| Crystal | Symmetry | Functional | Calculated band gap E<sub>g</sub> [eV] | experimental value |
|---|---|---|---|---|
| NaInSbH | P63mc | TPSSh | 1.41 | - |
| hexagonal KB<sub>4</sub>N<sub>4</sub> | P-6m2, #187 | r²SCAN+rVV10 | 0.00 | - |
| tetragonal SrNi<sub>2</sub>AsP | I4mm, #107 | r²SCAN | 0.00 | - |
| NaCo2FeF8 | Cmmm | r²SCAN+U | 2.01 | - |
| tetragonal Ti<sub>4</sub>Ni<sub>4</sub>In<sub>2</sub>BiSb | I-4, #82 | GW (G0W0@r²SCAN) | 0.79 | - |
| hexagonal Mg<sub>3</sub>Rh<sub>2</sub>PdIn<sub>3</sub> | P-62m, #189 | r²SCAN | 0.00 | - |
| monoclinic Sr<sub>3</sub>MgRu<sub>2</sub>O<sub>9</sub> | P2<sub>1</sub>/c, #14 | HSE | 2.57 | - |
| Zr3N4 | Pnma | HSE06 with spin-orbit coupling | 1.98 | band gap = 1.8 eV (optical absorption) |